DFT results

RbZn$_{4}$As$_{3}$ (P4/mmm); HSE06 with spin-orbit coupling; spin splitting at the bottom of the conduction band with the HSE06 hybrid functional 0.000 meV; HSE06 band gap including spin-orbit coupling 0.54 eV; valence-band-edge spin splitting calculated with HSE06 0.000 meV; split-off energy Δ$_{0}$ at the valence-band maximum in HSE06 0.316 eV; Rashba parameter at the conduction band minimum (HSE06) 0.00 eV Å; HSE06 valence-band-edge Rashba constant 0.00 eV Å [observed: band gap = 0.58 eV (polycrystal, Arrhenius fit of intrinsic resistivity above 595 K)]
AgHg2Te2I (Cm); HSE06 with spin-orbit coupling; spin splitting at the bottom of the conduction band with the HSE06 hybrid functional 38 meV; HSE06 k-linear spin-splitting coefficient at the CBM 2.14 eV Å; relative weight of the Rashba component in the HSE06 conduction-band-edge spin texture 93 %; fraction of the CBM spin texture along a single axis (HSE06) 75 %; overall proportion of CBM spin polarization along one axis from HSE06 74 %; valence-band-edge valley splitting calculated with HSE06 0.000 meV